Computed values

We ran hybrid DFT (HSE06) on orthorhombic Fe₅Mn₂Si₈O₂₄ (#58) and found that its maximum absolute local magnetic moment on Mn (atomic-sphere integration) is 4.15 μB, its maximum absolute local magnetic moment on Fe (atomic-sphere integration) is 3.96 μB and its maximum absolute local magnetic moment on O (atomic-sphere integration) is 0.31 μB. When the orthorhombic ZnBaGeSe₄(010) surface (#40) (terminated by a half layer of Ba over Se) is calculated with r2SCAN+rVV10, the outward relaxation of surface Ba atoms relative to the slab center is -0.52 angstrom. We ran hybrid DFT (HSE06) on cubic Hf₃GeO₈ (#215) and found that its calculated direct gap E_g^dir is 6.14 eV, its calculated energy gap including spin-orbit interaction is 6.10 eV and its calculated lowest direct energy gap with spin–orbit effects is 6.13 eV. When cubic SnPdYLi (#216) is calculated with DFT (r2SCAN), the formation energy is -0.88 eV per atom. When Sr2PtAl (R3m) (-1% uniaxial strain along [11-20]) is calculated with HISS, the calculated band-gap energy is 0.00 eV. We ran DFT-PBEsol on monoclinic Mg₂SrBa₃S₆ (#8) and found that its isotropic aggregate V_S is 2.340 km s⁻¹ and its Debye temperature from elastic constants is 260.7 K. We ran DFT (r2SCAN) on tetragonal GaPt₃Sr₂Si₄ (#115) and found that its Sr 4d projected DOS at the Fermi level (states/eV per Sr atom) is 0.33, its Pt 5d projected DOS at the Fermi level (states/eV per Pt atom) is 0.21, its Ga 4s projected DOS at the Fermi level (states/eV per Ga atom) is 0.070, its Ga 4p projected DOS at the Fermi level (states/eV per Ga atom) is 0.17 and its Si 3p projected DOS at the Fermi level (states/eV per Si atom) is 0.35. When amorphous Al-Si-O-N (cation ratio Al:Si = 65:35, N/(N+O) = 0.25) is calculated with DFT (r2SCAN) (remark: a learned potential made the glass), the dielectric constant κ (static) is 7.922. We ran r2SCAN+rVV10 on monoclinic SnK₂AsH (#11) and found that its distance to the convex hull is 0.0 meV per atom, its cohesive energy (E_coh) is 2.58 eV per atom, its crystal density is 3.22 g/cm^3 and its ΔE_f with SOC is -0.436 eV per atom. We ran DFT-PBE on BaMnF4 (Cmc21) and found that its B_0 is 52 GPa. When the MgAg/AlGaN₂ (0001) interface is calculated with r2SCAN with HSE06 band edges (remark: this method failed its lab check), the electron injection barrier is 2.26 eV and the hole injection barrier is 1.92 eV. When HgAl2S4 (I-4) is calculated with hybrid DFT (HSE06), the mean atomic volume is 22.8 Å³ per atom. Experimentally, it has a volume of 22.07 Å³/atom (diffraction).